Computed values

crystal, symmetry, system, functional, calculated band gap [eV], experiment
Sc3PdO, I4/mcm, -, DFT-LDA, 0.00, -
Mn4OF6, P63mc, -, hybrid DFT (HSE06), 3.99, -
Al4B3P3As4, R3m, -0.75% uniaxial strain along [0001], hybrid DFT (HSE06), 1.27, -
C₁₀H₉NO, "P2₁, monoclinic", -, hybrid DFT (HSE06), 4.27, -
barium magnesium rhenium nitride (Ba₂MgRe₂N₆), "R3̄m, rhombohedral", -, hybrid DFT (HSE06), 2.55, -
hafnium tantalum carbide (HfTa₃C₄), "Cmmm, orthorhombic", -, DFT-LDA, 0.00, -
Ca6FeN5, R3c, -, hybrid DFT (HSE06), 0.00, -
palladium germanide (Pd₇Ge), "Fm3̄m, cubic", +1.2% biaxial strain in the (001) plane, DFT (PBEsol), 0.00, -
magnesium silver tin telluride (MgAg₂SnTe₄), "Fmm2, orthorhombic", -, PBE0-1/3, 2.03, -
barium manganese oxide (Ba₂MnO₃), "P3̄m1, trigonal", at 16 GPa, HSE03, 1.61, -
Cs2MnF2Br4, I4/mmm, -, PBEsol+DMFT, 1.10, -
ZrGaAl2, I4/mmm, at 15 GPa, DFT (PBEsol), 0.00, -
barium strontium calcium telluride (BaSr₂CaTe₄), "Cmmm, orthorhombic", -, DD-RSH-CAM+SOC, 2.41, -
lithium strontium gold antimonide (Li₂SrAu₂Sb₂), "R3̄m, rhombohedral", -, hybrid DFT (HSE06), 0.00, -
KCuPO₄, "Pbca, orthorhombic", -, hybrid DFT (HSE06), 3.99, -
Tl₃CmS₃, "P2₁/m, monoclinic", -, hybrid DFT (HSE06), 1.59, -
Zr3SnH, Pm-3m, -, hybrid DFT (HSE06), 0.00, -
Ca-Zn-Al compound CaZn₃Al, "I4mm, tetragonal", -, DFT (PBEsol), 0.00, -
zirconium tantalum carbide (Zr₂TaC₃), "I4/mmm, tetragonal", -, DFT (r2SCAN), 0.00, -
RbNaPuS3, P21/m, -, hybrid DFT (HSE06), 1.60, -
C₅H₁₂N₂O₃, "P2/c, monoclinic", -, r²SCAN+rVV10, 5.74, -
ScTaO4, I41md, -, DFT-LDA, 3.16, -
geikielite (MgTiO₃), "R3̄, rhombohedral", -, hybrid DFT (HSE06), 5.31, band gap 3.7 eV (geikielite)
C4H9Br2NO2, P212121, -, hybrid DFT (HSE06), 5.65, -
Fe-V-Al compound Fe₂VAl, "R3m, rhombohedral", -, DFT (r2SCAN), 0.18, -
WO3, P4/nmm, +3% shear strain between [001] and [110], hybrid DFT (HSE06), 1.76, "unstrained WO3 (monoclinic, P21/c): band gap 2.8 eV"
BeAl2O4, Pnma, -, hybrid DFT (HSE06), 8.33, band gap 9.0 eV (approximate value)
tantalum tin sulfide (TaSn₂S₆), "R3̄, rhombohedral", +1.5% shear strain between [11-20] and [0001], HSE12s, 0.00, -
barium lutetium oxide (Ba₃Lu₄O₉), "R3, rhombohedral", +0.75% uniaxial strain along [1-100], DFT (PBEsol), 3.41, "unstrained Ba3Lu4O9 (R3): band gap 5.64 eV (powder, diffuse reflectance)"
Cu2CoSnS4, I-42m, -, r²SCAN0, 2.64, -
CuGa2Si2, P2/c, -, DFT (r2SCAN), 0.00, -
calcium tungsten oxide (Ca₃WO₆), "P2₁/c, monoclinic", -, r²SCANh, 4.51, "band gap 3.6 eV (powder, diffuse reflectance)"